Calculated properties

[DFT (PBEsol)] SrPbF4 (R-3m): volume = 16.5 A^3/atom
[DFT (r2SCAN)] NaSr14B5N15 (P4/m, tetragonal): volume = 17.4 A^3/atom
[r²SCAN+rVV10] CsPrS2 (P63/mmc): volume = 31.3 A^3/atom
[DFT (r2SCAN)] SrCu2In5 (Immm, orthorhombic): volume = 22.9 A^3/atom
[DFT (r2SCAN)] ordered TiPdAuIn0.5Al0.5 (P-4m2, tetragonal): volume = 16.4 A^3/atom
[r²SCAN+rVV10] Ca3Ce2UAs6 (C2/m): volume = 26.2 A^3/atom
[DFT (r2SCAN)] AgBiF4 (I41/amd, tetragonal): volume = 15.1 A^3/atom
[SCAN+rVV10] HfPbSe3Te (P3m1, trigonal), +2.4% biaxial strain parallel to (0001): volume = 28.6 A^3/atom
[PET-OMat-S (machine-learned potential)] NbW2Ge2Si4 (Fmm2, orthorhombic): volume = 14.6 A^3/atom
[r²SCAN+rVV10] K3PuBr7 (Cm, monoclinic): volume = 35.2 A^3/atom
[DFT (r2SCAN)] Rb6TiF12 (R-3, rhombohedral): volume = 21.5 A^3/atom
[OFR2] AgCu7 (P4/mmm, tetragonal): volume = 12.0 A^3/atom
[DFT (r2SCAN)] KEuCr2O8 (C2/m): volume = 17.5 A^3/atom
[vdW-DF2] PdCuSn2 (Fm-3m): volume = 21.9 A^3/atom
[DFT (r2SCAN)] Li2Ni3O5 (R-3m): volume = 8.5 A^3/atom
[r²SCAN+U] LaNiO3 (I4/mcm, tetragonal): volume = 11.3 A^3/atom [experiment: LaNiO3 (R-3c): volume 11.30 Å³/atom (diffraction)]